Simulation summary

Compound & Symmetry & System & Functional & Remark & Result & observed \\
\hline
SrLaRh$_2$O$_6$ & #31 & - & DFT-r2SCAN & - & electrons per atom (filled shells, O 2p) 4.9; band centre from the Fermi level (filled shells, O 2p) -3.61 eV & - \\
Ti$_4$Au$_4$C$_3$ & #166 & - & DFT-r2SCAN & - & formation energy -0.67 eV/atom & - \\
KAl3(SO4)2(OH)6 & R-3m & - & vdW-DF3-opt2 & - & formation energy -1.97 eV/atom & formation enthalpy = -5170 kJ/mol (alunite, 298 K) \\
SrCuF$_5$ & #15 & - & DFT-r2SCAN & - & largest spin moment within a sphere 1.19 μB; best other order less best altermagnet -48 meV per magnetic atom & - \\
CeOs4B4 & P42/n & - & DFT-r2SCAN & - & field gradient Vzz (B) 1.43 ×10²¹ V/m²; quadrupole coupling size (B) 1.40 MHz; highest NQR line (B) 0.726 MHz & - \\
Ag$_7$ZnGa$_2$Sn$_2$ & #65 & 119Sn Mössbauer effect & DFT-r2SCAN & - & isomer shift against CaSnO3 or SnO2 (Sn) 2.26 mm/s; quadrupole splitting (Sn) 0.18 mm/s; field gradient Vzz (Sn) -2.05 ×10²¹ V/m²; field gradient's asymmetry (Sn) 0.53 & - \\
Sr$_2$BiScO$_6$ & #14 & N at the O position, 4e site (0.33, 0.21, 0.04) & r2SCAN with HSE06 band edges & - & emission width at 300 K (hole capture at charge -1) 0.57 eV & - \\
LaBrClI & #6 & sheared by +3.38% between the [100] and [010] axes & DFT-PBEsol & without LO-TO splitting & highest zone-center phonon frequency 213 cm-1 & - \\
MgSc$_3$Fe$_8$ & #160 & neutral Sc vacancy (next to 12 Fe and 4 Sc), supercell of 36 atoms & DFT-r2SCAN & - & mean outward shift of the defect site's first shell of neighbours 0.002 Å; largest shift of a host atom 0.154 Å & - \\
MoZn$_3$ & #221 & - & DFT-r2SCAN & - & permittivity at 633 nm (ε1) 12; permittivity at 633 nm (ε2) 11 & - \\
Li2Ta4O11 & R-3c & neutral Li vacancy, Li-rich & DFT-r2SCAN & - & unrelaxed formation energy 5.58 eV & - \\
MgMo$_2$Ir$_3$ & #123 & - & DFT-r2SCAN & - & resistivity times mean free path along worst axis 10.2 ×10⁻¹⁶ Ω m² & - \\
R-3c Ba3W2O9(01-12) on F-43m InP(110) & - & - & r2SCAN+rVV10 with HSE06 band edges & - & valence offset (film less substrate) -2.93 eV; conduction offset (film less substrate) 0.611 eV & - \\
L11 PtCu & R-3m & at 9 GPa & rev-vdW-DF2 & - & lowest optical phonon at the zone centre (negative if imaginary) 119.0 cm⁻¹ & - \\
AgSbS & #62 & - & r2SCAN+rVV10 & - & bulk over shear modulus 4.95; longitudinal sound speed 3.40 km/s; transverse sound speed 1.36 km/s; mean sound speed 1.54 km/s; Debye temperature 153 K; minimum lattice thermal conductivity 0.38 W/(m K) & - \\
Sc2Zn & Cmcm & - & DFT-r2SCAN & - & plasma frequency 2.91 eV; rms Fermi velocity 2.53 ×10⁵ m/s; resistivity times mean free path 16.3 ×10⁻¹⁶ Ω m²; lowest plasma frequency 2.54 eV; highest plasma frequency 3.41 eV; resistivity times mean free path along best axis 13.6 ×10⁻¹⁶ Ω m² & - \\
K2NbBr6 & I4/mmm & - & r2SCAN+rVV10 & - & electron density of states mass 3.0 m_e; effective density of conduction states at 300 K 1.3e+20 per cm³; distance to the next conduction band of its spin 0.00 eV; distance to the conduction bottom of the other spin 0.46 eV; hole mass 2.0 m_e; hole density of states mass 3.1 m_e & - \\
amorphous Ge$_{28}$Sn$_6$Te$_{45}$Se$_{21}$ & - & - & r2SCAN+rVV10 & a learned potential made the glass; this method failed its lab check; its conductivities tend to be low & Allen-Feldman thermal conductivity at 300 K 0.139 W/(m K); thermal diffusivity at 300 K 0.112 mm²/s & - \\
SrGeS$_3$ (001) & #14 & - & r2SCAN+rVV10 & - & surface energy 0.55 J/m2 & - \\
B2 NiAl & Pm-3m & - & DFT-PBEsol & - & bulk modulus 174 GPa & bulk modulus = 158 GPa \\
zinc indium selenide (ZnIn$_2$Se$_4$) & #82 & - & r2SCAN+rVV10 and r2SCAN & - & strongest infrared line 201 cm-1; strongest infrared line's intensity 486 km/mol; total infrared intensity 1207 km/mol; highest polar longitudinal frequency 239 cm-1 & - \\
CuSi$_2$P$_3$ & #9 & - & DFT-r2SCAN & - & mean Bader charge (Cu) 0.27 e; mean Bader charge (Si) 2.06 e; mean Bader charge (P) -1.46 e & - \\
Cu$_3$Ag & #11 & - & DFT-r2SCAN & - & absorption of a small sphere in water (400 to 700 nm) 30 μm²/μm³; absorption of a small sphere in water (700 to 1350 nm) 0.88 μm²/μm³ & - \\
calcium indium sulfide (CaIn$_2$S$_4$) & #66 & electrons in the conduction band & HSE06+SOC & - & Seebeck coefficient at 600 K (doping 1e+18 per cm³) -537 μV/K; Seebeck coefficient at 600 K (doping 1e+19 per cm³) -349 μV/K; Seebeck coefficient at 600 K (doping 1e+20 per cm³) -203 μV/K; Seebeck coefficient at 600 K (doping 1e+21 per cm³) -72 μV/K & - \\
AgScS2 & Pnma & - & DFT-r2SCAN & - & shear modulus 32 GPa; Young's modulus 82 GPa & - \\
CaYFe$_2$O$_6$ & #31 & - & DFT-r2SCAN & - & mean spins with what they induce (Fe) 4.28 μB & - \\
double perovskite Ca$_2$ScSbO$_6$ (111) & - & - & DFT-r2SCAN & - & surface energy 1.48 J/m2 & - \\
MgPd4Te & Amm2 & - & DFT-r2SCAN & - & colour CIELAB (L*) 80; colour CIELAB (a*) 0.00; colour CIELAB (b*) 3; colour CIELAB (C*) 3 & - \\
WMoTeSe$_3$ & #156 & - & r2SCAN+rVV10 & - & formation energy -0.55 eV/atom & - \\
Rb$_2$Te(110) (Fm$\bar{3}$m) covered by NiAl(110) (Pm$\bar{3}$m), fit 2 & - & - & r2SCAN+rVV10 & - & shortest distance across 2.66 Å; interface dipole 2.53 eV & - \\
full-Heusler Pd$_2$HfIn & - & - & DFT-r2SCAN & - & nearest neighbours (Pd–Hf) 2.83 Å; nearest neighbours (Pd–In) 2.83 Å & - \\
Ba2PrPaO6 & P21/c & - & r2SCAN shifted to the HSE06 gap & 4f levels left out & onset of direct absorption at 1 per μm 6.04 eV; calculated onset above band gap 0.67 eV; onset of direct absorption at 10 per μm 6.29 eV; direct absorption at 589 nm 0.00 per μm; efficiency of an ideal solar cell 0.5 μm thick by direct absorption 0.0 % & - \\